{"compound": "Cd2PdSr6", "space_group": "P-62m", "method": "DFT (PBEsol)", "net magnetic moment μ [Bohr magnetons per atom]": 0.00}
{"compound": "PBr5", "space_group": "P63/mmc", "method": "optB86b-vdW", "density [g/cm3]": 3.80, "decomposition energy ΔEd (compound minus competing phases) [meV/atom]": 139, "experiment": "PBr5 (orthorhombic, Pbcm): density = 3.61 g/cm³ (298 K)"}
{"compound": "NiPt", "system": "(110) film, about 8 Å thick ({100} on the underlying cubic axes), with Cu for the outermost Pt", "method": "DFT (PBEsol)", "electronic DOS in a window of about ±0.2 eV centered on the Fermi energy [states/eV per atom]": 1.473, "spin polarization P close to the Fermi level [%]": -62.44, "largest local spin magnetic moment μ_spin [μB]": 0.688}
{"compound": "CaSi6N8", "space_group": "Imm2", "method": "DFT (PBE)", "harmonic mean of the directional hole effective masses [m_0]": 1.542}
{"compound": "PNS2", "space_group": "C2", "method": "r2SCAN+rVV10", "density [g/cm3]": 2.39, "decomposition energy ΔEd (compound minus competing phases) [meV/atom]": 167, "atomisation energy per atom [eV/atom]": 3.72}
{"compound": "LiC", "space_group": "Immm", "method": "DFT (PBEsol)", "remark": "without LO-TO splitting", "highest optical phonon frequency at Γ [cm-1]": 1888, "experiment": "highest zone-centre phonon = 1872 cm⁻¹ (powder, Raman at room temperature)"}
{"compound": "Be2BH4F3", "space_group": "P-1", "method": "r2SCAN+rVV10", "E_f [eV/atom]": -1.62}
{"compound": "MgTi4C2S", "space_group": "P-6m2", "method": "phonons alone in PBEsol, at 300 K", "electronic mean free path ℓ at T = 300 K [nm]": 10.5}
{"compound": "rutile TiO2", "space_group": "P42/mnm", "method": "r2SCAN meta-GGA", "calculated Eg^dir [eV]": 2.22, "experiment": "smallest direct gap = 3.2 eV (rutile)"}
{"compound": "FeMo(SO4)3", "space_group": "R-3", "method": "HSE06 hybrid DFT", "net magnetic moment μ [Bohr magnetons per atom]": 0.12}
{"compound": "Ge2Sb2Se5", "space_group": "P-3m1", "system": "sheet, 2 layers", "method": "rev-vdW-DF2", "cleavage energy [J/m^2]": 0.32}
{"compound": "ScLuLa2O6", "space_group": "C2/m", "system": "(112) facet", "method": "r2SCAN meta-GGA", "remark": "perhaps lowered by a distortion", "surface formation energy [J/m^2]": 1.09}